Computed values

PBEsol predicts that Mg2ScPd2 [C2/m] (+0.8% uniaxial strain along [001]) has an average DOS within approximately ±0.2 eV of the Fermi level of 0.489 states/eV per atom, an E$_{strain}$ of 0.163 meV per atom and a uniaxial normal stress (compression negative) of 0.069 GPa.
PET-OMat-S (machine-learned potential) predicts that Ga$_{2}$AlSb$_{3}$ [P6$_{3}$mc, #186] has a V/N of 30.1 Å³/atom.
r2SCAN gives AsPO5 [P212121] a bulk modulus B of 120 GPa.
r2SCAN+U gives Li$_{4}$Ni$_{3}$Co$_{3}$Sn$_{2}$O$_{16}$ [Cm, #8] a calculated energy gap of 0.61 eV.
MS2 gives K2Li4BiAs [Pmm2] an effective mass of electrons of 0.19 m_0.
r2SCAN + spin-orbit coupling gives valence-band holes in Na$_{2}$(NH$_{3}$)$_{2}$B$_{12}$H$_{12}$ [P-3m1, #164] (remark: The holes are so heavy that they may hop rather than move in bands, which the calculation assumes) a Seebeck coefficient S at T = 300 K and doping concentration 1e+18 cm⁻³ of 805 uV/K, a Seebeck coefficient S at T = 300 K and doping concentration 1e+19 cm⁻³ of 607 uV/K, a Seebeck coefficient S at T = 300 K and doping concentration 1e+20 cm⁻³ of 408 uV/K and a Seebeck coefficient S at T = 300 K and doping concentration 1e+21 cm⁻³ of 210 uV/K.
HSE06 predicts that CrOCl [Pmmn, #59] has a magnetic moment per atom of 1.00 μB per atom.
r2SCAN+rVV10 predicts that PtP$_{2}$S$_{6}$ [R3, #146] has a centroid of the Pt-projected phonon DOS of 135 cm^-1, a centroid of the P-projected phonon DOS of 412 cm^-1 and a centroid of the S-projected phonon DOS of 264 cm^-1.
r2SCAN predicts that the neutral $\mathrm{v_{V}}$ defect in LiCuVO$_{4}$ [Imma, #74] (V-rich limit) has a formation energy E$_{f}$ of 11.47 eV.
r2SCAN predicts that YAlIrO$_{6}$ [P-31c, #163] (temp. 300 K) has a frequency at which the normalised accumulated lattice thermal conductivity reaches 50% of 71 cm^-1 and a frequency at which the normalised accumulated lattice thermal conductivity reaches 90% of 150 cm^-1.
r2SCAN+rVV10 predicts that ordered BaTe$_{0.5}$S$_{0.5}$ [R3m, #160] has a per-atom electron population of the occupied S(3p) states of 5.5 and a DOS-weighted average of E − E$_{VBM}$ over occupied S 3p states of -1.70 eV.
r2SCAN gives EuPt2Si2 [P4/nmm] a per-atom electron population of the occupied Eu(5d) states of 2.0, a centre of gravity of the occupied Eu 5d states with respect to the Fermi energy of -3.55 eV, a per-atom electron population of the occupied Eu(4f) states of 6.7, a centre of gravity of the occupied Eu 4f states with respect to the Fermi energy of -0.35 eV, a per-atom electron population of the occupied Pt(5d) states of 8.9 and a centre of gravity of the occupied Pt 5d states with respect to the Fermi energy of -4.29 eV.
r2SCAN gives RhPtCu2 [C2/m] an ω$_{p}$ of 5.71 eV, a Fermi velocity v$_{F}$ (rms) of 4.21 ×10⁵ m/s, a product of electrical resistivity ρ and carrier mean free path λ of 7.62 ×10⁻¹⁶ Ω m², a min. plasma freq. of 3.88 eV, a maximum plasma frequency of 6.74 eV and a ρλ along the most favorable axis of 6.01 ×10⁻¹⁶ Ω m².
r2SCAN predicts that the $\mathrm{As_{Si}}$ defect (site 2 of 3) in La$_{2}$Pt$_{3}$NiSi$_{4}$ [C222, #21] (substitution level 1/12) has a cell parameter a of 6.040 Å, a b-axis length of 6.060 Å, a cell parameter along the c axis of 9.822 Å, an avg. dopant–NN distance (4 neighbors) of 2.511 Å and a relative change in volume per atom of 0.671 %.
optB88-vdW gives TaCu$_{2}$ [I4/mmm, #139] a V/N of 14.1 Å³/atom.
PBEsol predicts that a (10-10) slab of La$_{3}$PdSn$_{3}$Ge$_{2}$ [P-62m, #189] (t$_{film}$ = 19.8 Å) has a WF of 2.69 eV.
r2SCAN predicts that V3NiN [Pm-3m] (on the lattice of V3PtN) has a near-E$_{F}$ spin polarization of 39.96 % and a highest spin magnetic moment among all atomic sites of 0.691 μB.
r2SCAN predicts that Ti3Fe2Si3 [P63/mcm] has a magnetic moment per atom of 0.00 μB per atom.
r2SCAN gives Bi6MgO8(SO4)2 [C2] a C$_{44}$ of 27.5 GPa, a C$_{55}$ of 32.8 GPa, a C$_{66}$ of 22.7 GPa, a C$_{15}$ of 4.3 GPa, a C$_{25}$ of -1.8 GPa and a C$_{35}$ of 1.3 GPa.
PET-OMAD-S (machine-learned potential) predicts that GePb$_{11}$ [P31m, #157] (remark: without LO-TO splitting) has a maximum zone-center phonon frequency (no LO-TO splitting) of 164 cm^-1.
PBEsol+U predicts that MgCuZn$_{2}$O$_{4}$ [I-42m, #121] (constrained to the MgCdZn$_{2}$O$_{4}$ lattice) has a highest spin magnetic moment among all atomic sites of 0.742 μB.
r2SCAN shifted to the HSE06 gap + spin-orbit coupling predicts that Li2TlBi3S6 [C2/m] has a long-wavelength refractive index of 3.56, an ε$_{∞}$ of 12.7, a RI at 589 nm of 3.96, a birefringence Δn at long wavelengths of 0.409, a birefringence at a wavelength of 589 nm of 0.561 and a lowest photon energy with direct absorption coefficient α$_{dir}$ ≥ 1 μm⁻¹ of 0.63 eV.
r2SCAN + spin-orbit coupling predicts that valence-band holes in K$_{2}$B$_{12}$H$_{12}$ [Fm-3, #202] (remark: The holes are so heavy that they may hop rather than move in bands, which the calculation assumes) has a Seebeck coefficient S at T = 600 K and doping concentration 1e+18 cm⁻³ of 916 uV/K, a Seebeck coefficient S at T = 600 K and doping concentration 1e+19 cm⁻³ of 718 uV/K, a Seebeck coefficient S at T = 600 K and doping concentration 1e+20 cm⁻³ of 520 uV/K and a Seebeck coefficient S at T = 600 K and doping concentration 1e+21 cm⁻³ of 323 uV/K.
r2SCAN+rVV10 predicts that K$_{2}$LiLuAs$_{2}$ [Ibam, #72] has a m*$_{h}$,a of 0.56 m_0, an effective mass of holes in the c direction of 0.60 m_0 and a hole effective mass along the b axis of 9.8 m_0.
r2SCAN gives Sr2LaSbO6 [R-3] a distance to the convex hull of 12 meV per atom, a cohesive energy per atom of 5.55 eV atom⁻¹, a volumetric mass density of 5.80 g/cm3 and a spin-orbit-corrected formation energy per atom of -2.836 eV atom⁻¹. Experiment gives Sr2LaSbO6 (cubic, Fm-3m) a density of 5.91 g/cm³.
HSE06 predicts that ZnIn2Te4 [I-4] has a valence-band N$_{v}$*K* at the HSE06 level of 1.0, a minimum effective mass of holes over all directions at the HSE06 level of 0.51 m_0, a largest principal hole effective mass (HSE06) of 0.55 m_0, a smallest HSE06 direct gap between the top two valence bands near the band edge of 0.04 eV, an assured hole complexity factor calculated with the HSE06 hybrid functional of 1.0 and an assured DOS mass m$_{d}$* for holes from HSE06 of 0.53 m_0.
r2SCAN+rVV10 predicts that SbTe$_{3}$ [Cmcm, #63] has an average DOS within approximately ±0.2 eV of the Fermi level of 0.467 states/eV per atom.
PBEsol gives scheelite-type SrMoO$_{4}$ [I4$_{1}$/a, #88] a V/N of 14.4 Å³/atom. In experiments on it, the volume is 14.59 Å³/atom (diffraction).
N12 gives KCuTe [Cmcm] (remark: doubtful: it includes the strain energy of another functional's geometry) a formation energy per atom of -0.43 eV atom⁻¹.
r2SCAN+U predicts that a pair of Co_Ti and Ti_Co antisite defects in CoTiO$_{3}$ [R-3, #148] (charge: 0) has a formation energy of a close antisite pair of 1.10 eV.
r2SCAN predicts that a sheet of BiSeBr has a cell parameter a of 4.154 Å and a thickness between the outermost atoms of 3.444 Å.
r2SCAN gives La$_{2}$Fe$_{2}$B$_{2}$C [C2/m, #12] a mean La Bader volume of 21.3 Å3, a mean Fe Bader volume of 12.0 Å3, a mean B Bader volume of 14.5 Å3 and a mean C Bader volume of 12.1 Å3.